First-principles data

Q: What does r²SCAN give for ordered LaMg0.5Zn0.5 (P4/mmm)?
A: The volume is 28.7 Å³/atom.

Q: What does MACE-MPA-0 (machine-learned potential) give for Sc4SbTe2Se (I4/mmm)?
A: The volume is 24.3 Å³/atom.

Q: What does r²SCAN give for In5Sb3Se3 (Pmm2)?
A: The volume is 34.3 Å³/atom.

Q: What does GGA-PBEsol give for TiVN2 (R-3m) (1 + 1 superlattice)?
A: The volume is 8.9 Å³/atom.

Q: What does r²SCAN give for La2InTe (P4/mmm)?
A: The volume is 35.0 Å³/atom.

Task: estimate the r²SCAN result for Ti2Ni2Ga (Cmmm).
Answer: volume 13.8 Å³/atom

Q: What does r2SCANh give for half-Heusler HfPdSn (F-43m)?
A: The volume is 20.9 Å³/atom.
When it is measured, the volume is 20.83 Å³/atom (diffraction).

Task: estimate the r2SCAN+rVV10 result for PdCrSe3 (R-3).
Answer: volume 20.3 Å³/atom

Q: What does PET-OMat-S (machine-learned potential) give for tetragonal barium peroxide (-1.5% biaxial strain in the (110) plane)?
A: The volume is 16.9 Å³/atom.
When unstrained BaO2 (I4/mmm) is measured, the volume is 16.52 Å³/atom (diffraction).

Task: estimate the MACE-MPA-0 (machine-learned potential) result for TiMoN2 (R-3m).
Answer: volume 9.9 Å³/atom

Q: What does r2SCAN+rVV10 give for LiTlPbCl4 (P21/m)?
A: The volume is 26.2 Å³/atom.

Task: estimate the r²SCAN result for Ba5Ag2Bi (I4/mcm).
Answer: volume 41.3 Å³/atom

Task: estimate the GGA-PBEsol result for ZrNb2MoC4 (R-3m).
Answer: volume 11.2 Å³/atom

Task: estimate the AM05 result for Sr2SnSe5 (P21212).
Answer: volume 26.8 Å³/atom
When it is measured, the volume is 26.77 Å³/atom (293 K, diffraction).

Q: What does HSE give for Rb2TeCl4I2 (I4/m)?
A: The volume is 38.2 Å³/atom.

Q: What does r2SCAN+rVV10 give for GeBN2Cl (Pca2_1)?
A: The volume is 14.8 Å³/atom.

Task: estimate the GGA-PBEsol result for aluminum arsenate (AlAsO4) (C222_1).
Answer: volume 15.5 Å³/atom
Experimentally, AlAsO4 (P3121) has a volume of 13.61 Å³/atom (173 K, diffraction).

Q: What does LDA give for TaVRu2 (P4/mmm)?
A: The volume is 14.1 Å³/atom.

Task: estimate the r²SCAN result for FeZn (Pmma).
Answer: volume 12.6 Å³/atom

Task: estimate the PET-OMat-S (machine-learned potential) result for Ge2W (I4/mmm).
Answer: volume 15.4 Å³/atom

Q: What does HISS+SOC give for Hf2TaNbGe2 (P-4m2)?
A: The volume is 18.1 Å³/atom.

Task: estimate the MS0 result for Mg2SnTe3 (Immm).
Answer: volume 28.2 Å³/atom

Task: estimate the r2SCAN+rVV10 result for CsBaBiCl6 (P-31c).
Answer: volume 38.4 Å³/atom

Task: estimate the r²SCAN result for CaMg2Sb2 (P-3m1) (+1% uniaxial strain along [11-20]).
Answer: volume 28.7 Å³/atom
As measured, unstrained CaMg2Sb2 (P-3m1) has a volume of 28.51 Å³/atom (diffraction).

Q: What does r²SCAN give for Ba3GaN3HF (Pnma)?
A: The volume is 18.9 Å³/atom.

Q: What does PET-MAD-S 1.6 (machine-learned potential) give for orthorhombic cesium lead bromide (-0.5% biaxial strain in the (010) plane)?
A: The volume is 38.2 Å³/atom.
In experiments on unstrained CsPbBr3 (Pnma), the volume is 39.66 Å³/atom (293 K, diffraction).

Q: What does GGA-PBEsol give for Cr6FeCoB4 (Amm2) (+1.6% biaxial strain in the (001) plane)?
A: The volume is 9.1 Å³/atom.

Task: estimate the GGA-PBEsol result for Fe3Al2B2 (Cmmm).
Answer: volume 9.6 Å³/atom

Q: What does r²SCAN give for KBaBi (F-43m)?
A: The volume is 48.8 Å³/atom.

Q: What does r2SCAN+rVV10 give for C8H12N2O6 (P2_1/c)?
A: The volume is 9.0 Å³/atom.

Q: What does GGA-PBEsol give for Pb5ZnSe6 (C2/m) (+1% uniaxial strain along [001])?
A: The volume is 26.9 Å³/atom.

Q: What does r²SCAN give for Rb3GdSc2O6 (C2/m)?
A: The volume is 15.6 Å³/atom.